Simulation summary

formula & space group & system & theory & remark & result & expt. \\
\hline
V5Ga & Cmmm & - & MS-B86bl & - & volume 13.5 Å³ per atom & - \\
Er2Ru3Ge5 & Ibam & (110) surface, ending in Ge over 2 Ru and, on the other side, ending in Er over 2 Ge & r2SCAN meta-GGA & - & mean surface energy 1.67 J/m²; mean tensile surface stress averaged over directions 2.4 N/m & - \\
NaLiPbSnBi6 & R3m & - & r²SCAN+rVV10 & - & formation energy -0.12 eV per atom & - \\
Pb2TiTaO6 & P4/mmm & - & r2SCAN meta-GGA & - & volume 12.9 Å³ per atom & - \\
ordered CaNbSn0.5Ge0.5 & Cmcm & - & r²SCAN+SOC & - & density of states within about 0.4 eV of the Fermi level 0.611 states/eV per atom & - \\
PtTiNb2S8 & P3m1 & +2.4% biaxial strain in the (0001) plane & r²SCAN+D3(BJ) & - & lowest optical phonon at the zone centre (negative if imaginary) 22.34 cm⁻¹ & - \\
C14H20Br2O2 & P21/c & - & r²SCAN+rVV10 & - & calculated least direct gap 3.52 eV & - \\
ScCoAs & P-62m & - & r²SCAN + SOC & - & orbital moments (spins along c, Co) 0.045 μB; orbital moments (spins along a, Co) 0.048 μB & - \\
Sc2GeTe & R-3m & Va_Sc^0 defect, 28-atom cell & GGA-PBEsol & - & density of states within about 0.4 eV of the Fermi level 0.387 states/eV per atom & - \\
Li2Fe3F8 & P-1 & - & HSE06 hybrid DFT & - & formation energy -2.72 eV per atom & - \\
V2Ru3In & P4/mmm & - & r²SCAN + SOC & - & magnetic anisotropy constant 0.085 MJ/m³; magnetic anisotropy energy 0.023 meV per magnetic atom; spin magnetisation 0.09 T & - \\
LaTlS2 & R-3m & - & vdW-DF3-opt1 & - & electron effective mass 1.47 electron masses & - \\
KLiThSe3 & Cmcm & - & r²SCAN+rVV10 shifted to the HSE06 gap & - & refractive index at long wavelengths 2.31; electronic permittivity 5.33; refractive index at 589 nm 2.46; birefringence at long wavelengths 0.184; birefringence at 589 nm 0.236; Abbe number 11 & - \\
Mg6ZrS8 & Fm-3m & - & PBEsol, harmonic & - & lowest optical phonon at Γ (negative if imaginary) by PBEsol 86 cm⁻¹; highest phonon at Γ without the LO shift by PBEsol 355 cm⁻¹; lowest phonon among the waves that double the cell (negative if imaginary) by PBEsol 66 cm⁻¹; most imaginary phonon (negative, or 0 if there is none) by PBEsol 0 cm⁻¹; top of the phonon spectrum by PBEsol 379 cm⁻¹; mean phonon frequency by PBEsol 218 cm⁻¹ & - \\
SrRu2Ge2 & Fddd & - & r2SCAN meta-GGA & - & mean Bader charge (Sr) 1.45 e; mean Bader charge (Ru) -0.64 e; mean Bader charge (Ge) -0.08 e & - \\
R-3m Sb2Te3 (0001)/P43212 SiO2 (100) heterointerface & - & - & r²SCAN+rVV10 with HSE06 band edges & - & valence offset (film less substrate) 3.66 eV; conduction offset (film less substrate) -3.72 eV & - \\
zinc-blende AlAs & F-43m & Be on Al's site next to interstitial H & r2SCAN meta-GGA & - & binding energy (positive if they attract) (Be_Al(-1) + H_i(+1) → Be_Al–H_i(0)) 0.96 eV & - \\
K2SeCl2F4 & I4/mmm & - & r2SCAN meta-GGA & - & electron mass (in the ab plane) 11 m_e; electron mass (along c) 0.35 m_e & - \\
Tl3ClBr2 & P-3m1 & - & GGA-PBEsol & doubtful & hole mass (harmonic mean over directions) 0.369 m_e & - \\
BiSbSSe2 & P3m1 & - & rVV10 & - & lowest optical phonon at the zone centre (negative if imaginary) 42.17 cm⁻¹ & - \\
Co3Zn2Ge2 & R-3m & - & r2SCAN meta-GGA & - & log moment slope with log volume 13.4; hydrostatic bulk modulus 148 GPa & - \\
Pt2ZnAl2 & P-3m1 & (0001) surface, ending in Al over Pt & r2SCAN meta-GGA & - & surface energy 1.56 J/m² & - \\
(100)-oriented NaHg2GaSe4 surface & I-4 & - & r2SCAN meta-GGA & - & surface energy 0.29 J/m² & - \\
LaNi4As2 & R-3m & - & r2SCAN meta-GGA & - & interband ε2 (3 eV) 8.9; interband ε2 (5 eV) 8.9 & - \\
Ba2Au2HgH6 & C2/m & - & r²SCAN + SOC & - & valence spin splitting 0.00 meV; valence spin splitting coefficient α 0.00 eV Å; conduction spin splitting 0.00 meV; conduction spin splitting coefficient α 0.00 eV Å & - \\
PdIn & Pm-3m & - & DFT-LDA & - & calculated band gap 0.00 eV & band gap 0 eV (B2, a metal, no gap) \\
Rb3FeBr5 & Ibam & - & r²SCAN+U+rVV10 & - & energy above hull 2 meV/atom; density 3.86 g/cm³ & - \\
BiTi8O7 & Cmmm & - & r2SCAN meta-GGA & - & plasma frequency 2.41 eV; rms Fermi velocity 2.50 ×10⁵ m/s; resistivity times mean free path 23.8 ×10⁻¹⁶ Ω m²; lowest plasma frequency 1.43 eV; highest plasma frequency 2.97 eV; resistivity times mean free path along best axis 15.3 ×10⁻¹⁶ Ω m² & - \\
LaSb & P4/mmm & - & r²SCAN+rVV10 & - & formation energy -1.23 eV per atom & LaSb (Fm-3m): formation enthalpy -261.1 kJ/mol, or -1.353 eV/atom (300 K, direct-reaction isoperibol calorimetry) \\
Cs2Ni3Se4 & Fmmm & - & HSE06 + SOC & - & undoped conductivity over relaxation time (a, 900 K) 0.00015 ×10¹⁸ per Ω m s; undoped conductivity over relaxation time (b, 900 K) 0.00013 ×10¹⁸ per Ω m s; undoped conductivity over relaxation time (c, 900 K) 2.3e-05 ×10¹⁸ per Ω m s & - \\
CsBaCrO4 & P21/m & - & r²SCAN+U & - & nearest neighbours (Cr–O) 1.70 Å; nearest neighbours (Ba–O) 2.67 Å; nearest neighbours (Cs–O) 3.12 Å & - \\
Ba5Sb2OSe & P4/mmm & - & GGA-PBEsol & - & onset of strong absorption (10 per μm) 1.421 eV; reflectance at 589 nm 31.46 %; refractive index at 589 nm 2.956; extinction coefficient at 589 nm 1.265; refractive index at 193 nm 1.050; extinction coefficient at 193 nm 1.633 & - \\